DFT results

| Compound | Symmetry | System | Method | Remark | Result | experiment |
|---|---|---|---|---|---|---|
| Ta2Ir3B5 | Imm2 | - | r2SCAN | - | (ρλ)_max (worst transport axis) 41.9 ×10⁻¹⁶ Ω m² | - |
| CuF | F-43m | - | PBE+D3 | - | volume per atom 14.0 Å³/atom | - |
| fluorite-type silica | - | - | rigid-ion Morse (force field) | - | volume per atom 8.2 Å³/atom | SiO2 (P3221): volume = 12.56 Å³/atom (diffraction) |
| MnFrBr2Cl | Cmcm, orthorhombic | - | r2SCAN | not the ground state | highest zone-center phonon frequency of the computed cell 258.4 cm-1; largest local magnetic moment (spin contribution) 4.545 Bohr magnetons; excess enthalpy over a mechanical mixture of P63/mmc FrMnCl3 and P63/mmc FrMnBr3 2.152 meV atom⁻¹ | - |
| Hf2Sc3Sb3 | P6_3/mcm, hexagonal | - | r2SCAN | metallic, and in good metals electrons carry most of the heat | B/G 1.90; speed of sound (longitudinal) 4.54 km/s; transverse speed of sound 2.52 km/s; average elastic wave velocity vm 2.81 km/s; Debye characteristic temperature 297 K; minimum lattice thermal conductivity κ_min 0.67 W/m-K | - |
| ZnSe | Pmmn | (010) surface, 18.4 Å film | PET-OMAD-S (machine-learned potential) | - | surface formation energy 0.21 J m-2 | ZnSe (F-43m): surface energy = 0.6 J/m² ((110) face, fracture energy, fracture experiments) |
| ZrNi2P2 | I4/mmm | -0.5% biaxial strain in the (100) plane | CHGNet 0.3.0 (machine-learned potential) | - | lowest ω_opt(Γ) (< 0 if imaginary) 48.60 cm-1 | - |
| Eu2SmLiO4 | Pnma, orthorhombic | - | r2SCAN | - | avg. Bader charge (Li) 0.87 e; avg. Bader charge (Sm) 2.02 e; avg. Bader charge (Eu) 1.53 e; avg. Bader charge (O) -1.49 e | - |
| platinum silicide | P4/nmm, tetragonal | - | r2SCAN | - | volume per atom 14.5 Å³/atom | PtSi (Pnma): volume = 14.95 Å³/atom (diffraction) |
| Ni2CeP2 | I4/mmm, tetragonal | - | r²SCAN-L | - | D(E) averaged from about 0.2 eV below to about 0.2 eV above EF 1.064 states/eV per atom | - |
| Cu5Si2Te7 | C2 | - | r²SCAN+rVV10 | - | Cu-3d N(EF) per eV per Cu atom 0.26; Si-3p N(EF) per eV per Si atom 0.049; Te-5s N(EF) per eV per Te atom 0.006; Te-5p N(EF) per eV per Te atom 0.40 | - |
| TiCaF5 | C2/c, monoclinic | - | r²SCAN+U | - | hole effective mass along c 10 mₑ; hole eff. mass (b direction) 24 mₑ | - |
| Hg2Mg2SSe3 | R3m, rhombohedral | - | r2SCAN | - | direction-averaged hole mass mh (harmonic mean) 0.191 mₑ | - |
| TaGaOCl4 | C2 | - | rVV10 | - | direction-averaged hole mass mh (harmonic mean) 0.782 mₑ; G_Hill 15.27 GPa; Young's modulus (Voigt–Reuss–Hill average) 38.32 GPa; Voigt-Reuss-Hill Poisson ratio ν_VRH 0.255 | - |
| CaCo2P2 | P-3m1 | - | r2SCAN | - | plasma frequency 4.46 eV; r.m.s. Fermi speed 4.12 ×10⁵ m/s; bulk resistivity × electron mean free path 10.9 ×10⁻¹⁶ Ω m²; lowest free-carrier plasma energy 2.56 eV; maximum Drude plasma frequency 5.15 eV; product of bulk resistivity and mean free path (ρ0λ) along the optimal axis 8.50 ×10⁻¹⁶ Ω m² | - |
| a-Si0.5Al0.32Mg0.18Ox | - | - | a learned potential | - | mass density (ρ) 2.518 g/cm3; atom density 75.243 atoms/nm³; mean cation coordination number 4.215 | - |
| Zn16PtZr2 | R3m, rhombohedral | - | r2SCAN | - | CIELAB lightness 76; colour parameter a* 3; b* coordinate in CIELAB colour space 1; chroma (C*ab) 3 | - |
| MnFe2Pd2Ni7 | Pmm2 | - | r2SCAN | - | D(E) averaged from about 0.4 eV below to about 0.4 eV above EF 0.567 states/eV per atom; spin polarization ratio near the Fermi energy -50.14 %; largest local magnetic moment (spin contribution) 3.712 Bohr magnetons | - |
| AlBN2(010) surface | Pc, monoclinic | 11.3-Å-thick slab | HSE06 | - | calculated minimum direct band gap 4.524 eV | - |
| Fe3Ti | P4/mmm, tetragonal | - | r2SCAN | - | calculated density 7.20 g/cm3 | - |
| Fe2La3C6 | P2_1/m, monoclinic | - | r2SCAN | - | magnetic moment 0.29 μ_B/atom | - |
| Pd3Ba2Si5 | Ibam, orthorhombic | - | r2SCAN | - | plasma frequency 2.97 eV; r.m.s. Fermi speed 4.08 ×10⁵ m/s; bulk resistivity × electron mean free path 24.8 ×10⁻¹⁶ Ω m²; lowest free-carrier plasma energy 2.82 eV; maximum Drude plasma frequency 3.16 eV; product of bulk resistivity and mean free path (ρ0λ) along the optimal axis 21.8 ×10⁻¹⁶ Ω m² | - |
| Al3AgMg | P-1, triclinic | - | r2SCAN | - | bare intraband plasma frequency ħω_p 6.62 eV; lowest principal unscreened plasma frequency 5.58 eV; lowest plasmon excitation energy 13.92 eV; plasmonic FOM (−Re ε/Im ε) at 633 nm 1.0; absorptance averaged over the solar spectrum in the opaque limit 19 %; visible light transmittance of a 10 nm film 12 % | - |
| Al5O3N3(010) surface | Pmm2, orthorhombic | outermost layer AlN, subsurface AlN and O, from the bulk band edges | HSE06 | - | surface ionisation energy 6.84 eV | - |